First-principles data

compound, space group, experiment, theory, remark, volume per atom [Å³/atom]
orthorhombic thallium cadmium chloride (TlCdCl3), "Pnma, #62", volume 26.44 Å³/atom (diffraction), r2SCAN+rVV10, -, 26
RbNa2GeF8, P2/m, -, r2SCAN, -, 15
In5Ga3As8, C2/m, -, HSE06, -, 21
tetragonal Mg5Pd, "P4/mmm, #123", -, EAM (force field), doubtful: it relaxed to a cell whose proportions differ from the given one's by over 8%, 21
orthorhombic Ge2SiO6, "Ibam, #72", -, r2SCAN, -, 15
MgCd2Hg2S5, Imm2, -, PBEsol, -, 24
NaPbAcCl6, P42nm, -, r2SCAN+rVV10, -, 32
orthorhombic BaMg2S3, "Immm, #71", -, PBEsol, -, 23